First-principles data

At the DFT-HSE06 level, AgCoSe2O8 (space group C2/m, #12) shows a high-frequency dielectric constant ε_∞ of 4.41, a refr. index of 2.10, a birefringence of 0.325, a sub-gap reflectivity R of 0.126 and an electronic polarisability of 20.2 Å³ per formula unit.

According to r2SCAN and PBEsol+U, HfCrAgSe4 (space group Imma, #74) has a high-frequency dielectric constant ε_∞ of 13.8, an ionic dielectric constant ε_ion of 14.6, a refr. index of 3.72, a birefringence of 0.194, a sub-gap reflectivity R of 0.332 and an electronic polarisability of 31.9 Å³ per formula unit.

According to DFT-r2SCAN, beta-Lu2Si2O7 has a high-frequency dielectric constant ε_∞ of 3.10, an ionic dielectric constant ε_ion of 5.36, a refr. index of 1.76, a birefringence of 0.063, a sub-gap reflectivity R of 0.076 and an electronic polarisability of 13.6 Å³ per formula unit. In experiments on Lu2Si2O7 (C2/m), the refractive index is 1.74 (Ce-doped).

At the DFT-HSE06 level, ZrVO4 (space group C2/m) shows a high-frequency dielectric constant ε_∞ of 4.30, a refr. index of 2.07, a birefringence of 0.096, a sub-gap reflectivity R of 0.122 and an electronic polarisability of 9.86 Å³ per formula unit.

According to r2SCAN+U and HSE06, NiLi2Ge3O8 (space group P4332, #212) has a high-frequency dielectric constant ε_∞ of 3.33, an ionic dielectric constant ε_ion of 5.09, a refr. index of 1.82, a birefringence of 0.000, a sub-gap reflectivity R of 0.085 and an electronic polarisability of 14.3 Å³ per formula unit.

According to DFT-HSE06, NbZrO4 (space group C2/m, #12) has a high-frequency dielectric constant ε_∞ of 5.20, a refr. index of 2.28, a birefringence of 0.425, a sub-gap reflectivity R of 0.152 and an electronic polarisability of 11.7 Å³ per formula unit.

According to DFT-HSE06, LaScGe2O7 (space group C2) has a high-frequency dielectric constant ε_∞ of 3.37, a refr. index of 1.84, a birefringence of 0.062, a sub-gap reflectivity R of 0.087 and an electronic polarisability of 15.9 Å³ per formula unit.

According to DFT-HSE06, BaCo2P4O14 (space group P-1, #2) has a high-frequency dielectric constant ε_∞ of 3.18, a refr. index of 1.78, a birefringence of 0.075, a sub-gap reflectivity R of 0.079 and an electronic polarisability of 28.1 Å³ per formula unit.

According to DFT-r2SCAN, CdMg2O3 (space group P-3m1, #164) has a high-frequency dielectric constant ε_∞ of 3.78, an ionic dielectric constant ε_ion of 9.23, a refr. index of 1.94, a birefringence of 0.017, a sub-gap reflectivity R of 0.103 and an electronic polarisability of 7.26 Å³ per formula unit.

At the DFT-r2SCAN level, dolomite CaMg(CO3)2 (space group R-3) shows a high-frequency dielectric constant ε_∞ of 2.66, an ionic dielectric constant ε_ion of 4.82, a refr. index of 1.63, a birefringence of 0.172, a sub-gap reflectivity R of 0.057 and an electronic polarisability of 9.04 Å³ per formula unit. As measured, it has a refractive index of 1.64 (dolomite, orientation-averaged, visible, relative to air) and a size of the birefringence of 0.185 (dolomite, at 589 nm).

According to r2SCAN+U and HSE06, VO2 (space group C2/m, #12) has a high-frequency dielectric constant ε_∞ of 5.76, an ionic dielectric constant ε_ion of 12.2, a refr. index of 2.40, a birefringence of 0.542, a sub-gap reflectivity R of 0.170 and an electronic polarisability of 4.86 Å³ per formula unit. Measurements on VO2 (P21/c) find an electronic permittivity of 12 (295 K, infrared micro-transmission) and a refractive index of 2.76 (at 3400 nm).

At the DFT-HSE06 level, Zn3LuN3 (space group P63/mmc, #194) shows a high-frequency dielectric constant ε_∞ of 6.63, a minimum optical phonon frequency at q = 0 of 48 1/cm and a max. Gamma-point phonon frequency (incl. LO/TO splitting) of 632 1/cm.

At the r2SCAN and r2SCAN+rVV10 level, Ba3InAs3 (space group Pnma) shows a high-frequency dielectric constant ε_∞ of 9.28, an ionic dielectric constant ε_ion of 8.49, a refr. index of 3.05, a birefringence of 0.276, a sub-gap reflectivity R of 0.256 and an electronic polarisability of 40.8 Å³ per formula unit.

According to DFT-r2SCAN, Mg2Y3Sb3O14 (space group R-3m, #166) (remark: has imaginary modes) has a high-frequency dielectric constant ε_∞ of 3.77, a refr. index of 1.94, a birefringence of 0.001, a sub-gap reflectivity R of 0.102, an electronic polarisability of 30.5 Å³ per formula unit and a wavenumber of the highest-lying longitudinal polar phonon of 793 1/cm.

At the DFT-HSE06 level, ZrCuSiAs-type LaMnAsO (space group P4/nmm) shows a high-frequency dielectric constant ε_∞ of 7.80, a refr. index of 2.79, a birefringence of 0.374, a sub-gap reflectivity R of 0.223 and an electronic polarisability of 12.7 Å³ per formula unit. Experiment gives it an electronic permittivity of 8 (tetragonal, ceramic, 294 K, spectroscopic ellipsometry).

According to DFT-r2SCAN, IrS2 (space group Pnma) has a high-frequency dielectric constant ε_∞ of 14.8, an ionic dielectric constant ε_ion of 1.45, a refr. index of 3.84, a birefringence of 0.450, a sub-gap reflectivity R of 0.345 and an electronic polarisability of 9.90 Å³ per formula unit.

According to DFT-r2SCAN, Na3YB2O6 (space group P21/c, #14) has a high-frequency dielectric constant ε_∞ of 2.64, an ionic dielectric constant ε_ion of 6.45, a refr. index of 1.63, a birefringence of 0.028, a sub-gap reflectivity R of 0.057 and an electronic polarisability of 12.2 Å³ per formula unit.

At the DFT-HSE06 level, Ti2ScO5 (space group Cc, #9) shows a high-frequency dielectric constant ε_∞ of 5.29, a refr. index of 2.30, a birefringence of 0.135, a sub-gap reflectivity R of 0.155 and an electronic polarisability of 12.7 Å³ per formula unit.

According to DFT-r2SCAN, AlMg2CuSe4 (space group I-42m, #121) has a high-frequency dielectric constant ε_∞ of 5.40, an ionic dielectric constant ε_ion of 2.25, a refr. index of 2.32, a birefringence of 0.065, a sub-gap reflectivity R of 0.159 and an electronic polarisability of 27.1 Å³ per formula unit.

According to DFT-r2SCAN, TaIrSr2O6 (space group C2/m, #12) has a high-frequency dielectric constant ε_∞ of 5.72, an ionic dielectric constant ε_ion of 13.6, a refr. index of 2.39, a birefringence of 0.015, a sub-gap reflectivity R of 0.168 and an electronic polarisability of 18.4 Å³ per formula unit.

At the DFT-HSE06 level, α-CuNaPO4 shows a high-frequency dielectric constant ε_∞ of 2.78, a refr. index of 1.67, a birefringence of 0.074, a sub-gap reflectivity R of 0.063 and an electronic polarisability of 7.40 Å³ per formula unit.

At the DFT-HSE06 level, AlBa3P3 (space group Cmce, #64) shows a high-frequency dielectric constant ε_∞ of 7.35, a refr. index of 2.71, a birefringence of 0.110, a sub-gap reflectivity R of 0.213 and an electronic polarisability of 34.3 Å³ per formula unit.

According to r2SCAN+U and PBEsol+U, quadruple perovskite YCu3Fe4O12 (space group Im-3) has a high-frequency dielectric constant ε_∞ of 15.1, an ionic dielectric constant ε_ion of 21.4, a refr. index of 3.89, a birefringence of 0.000, a sub-gap reflectivity R of 0.349 and an electronic polarisability of 39.3 Å³ per formula unit.

At the PBE0 level, InAsO3 (space group R3m, #160) shows a high-frequency dielectric constant ε_∞ of 3.35, a minimum optical phonon frequency at q = 0 of 150 1/cm and a max. Gamma-point phonon frequency (incl. LO/TO splitting) of 777 1/cm.